| Formula | Space group | Method | Remark | Result | lab value |
|---|---|---|---|---|---|
| Au1 La2 O4 | Cmce | r2SCAN | has imaginary modes; may be too low, without LO-TO splitting | phonon cut-off frequency ν_max 525 cm⁻¹ | - |
| Rh1 Sn2 | Cmce | r2SCAN | - | phonon cut-off frequency ν_max 205 cm⁻¹; mean vibrational frequency 129 cm⁻¹; Debye temperature from the first moment of the phonon density of states 248 K; largest gap in the phonon spectrum 0 cm⁻¹; ZPE 24.0 meV atom⁻¹; heat capacity per unit mass at constant volume and 298 K 0.212 J/(g K) | - |
| hexagonal Ga2S3 | P61 | r2SCAN | - | phonon cut-off frequency ν_max 427 cm⁻¹; highest LO phonon frequency at Γ 427 cm⁻¹; mean vibrational frequency 229 cm⁻¹; Debye temperature from the first moment of the phonon density of states 439 K; largest gap in the phonon spectrum 52 cm⁻¹; ZPE 42.6 meV atom⁻¹ | Ga2S3 (γ, F-43m): zone-centre LO phonon = 10.8 THz (298 K, infrared reflectivity) |
| Cs1 F10 In3 | Pmma | r2SCAN | - | phonon cut-off frequency ν_max 595 cm⁻¹; highest LO phonon frequency at Γ 591 cm⁻¹ | - |
| F1 Gd1 O4 S1 | Pnma | r2SCAN | - | phonon cut-off frequency ν_max 1275 cm⁻¹; highest LO phonon frequency at Γ 1275 cm⁻¹; mean vibrational frequency 448 cm⁻¹; Debye temperature from the first moment of the phonon density of states 860 K; largest gap in the phonon spectrum 338 cm⁻¹; ZPE 83.4 meV atom⁻¹ | - |
| Ca2FeTaO6 | P21/c | r2SCAN+U | - | phonon cut-off frequency ν_max 813 cm⁻¹; mean vibrational frequency 337 cm⁻¹; Debye temperature from the first moment of the phonon density of states 647 K; largest gap in the phonon spectrum 111 cm⁻¹; ZPE 62.7 meV atom⁻¹; heat capacity per unit mass at constant volume and 298 K 0.476 J/(g K) | - |
| Hf1 Ir1 O6 Sr2 | C2/m | r2SCAN | has imaginary modes; may be too low, without LO-TO splitting | phonon cut-off frequency ν_max 831 cm⁻¹ | - |
| In3CrO6 | R-3 | r2SCAN+U | - | phonon cut-off frequency ν_max 671 cm⁻¹; mean vibrational frequency 350 cm⁻¹; Debye temperature from the first moment of the phonon density of states 671 K; largest gap in the phonon spectrum 14 cm⁻¹; ZPE 65.1 meV atom⁻¹; heat capacity per unit mass at constant volume and 298 K 0.392 J/(g K) | - |
| Mo1 Se1 Te1 | R3m | r2SCAN+rVV10 | - | phonon cut-off frequency ν_max 325 cm⁻¹; highest LO phonon frequency at Γ 325 cm⁻¹; mean vibrational frequency 179 cm⁻¹; Debye temperature from the first moment of the phonon density of states 344 K; largest gap in the phonon spectrum 45 cm⁻¹; ZPE 33.4 meV atom⁻¹ | - |
| NaZn13-type BaCu13 | - | r2SCAN | - | phonon cut-off frequency ν_max 255 cm⁻¹; mean vibrational frequency 155 cm⁻¹; Debye temperature from the first moment of the phonon density of states 298 K; largest gap in the phonon spectrum 13 cm⁻¹; ZPE 28.9 meV atom⁻¹; heat capacity per unit mass at constant volume and 298 K 0.344 J/(g K) | Debye temperature = 307 K (cubic NaZn13 type, calorimetric, low-temperature specific heat) |
| Nd1 S6 Tm3 | P21/m | r2SCAN | - | phonon cut-off frequency ν_max 355 cm⁻¹; highest LO phonon frequency at Γ 355 cm⁻¹; mean vibrational frequency 187 cm⁻¹; Debye temperature from the first moment of the phonon density of states 358 K; largest gap in the phonon spectrum 10 cm⁻¹; ZPE 34.7 meV atom⁻¹ | - |
| LiAlB14 | Imma | r2SCAN | - | phonon cut-off frequency ν_max 1078 cm⁻¹; mean vibrational frequency 652 cm⁻¹; Debye temperature from the first moment of the phonon density of states 1251 K; largest gap in the phonon spectrum 8 cm⁻¹; ZPE 121.3 meV atom⁻¹; heat capacity per unit mass at constant volume and 298 K 1.04 J/(g K) | - |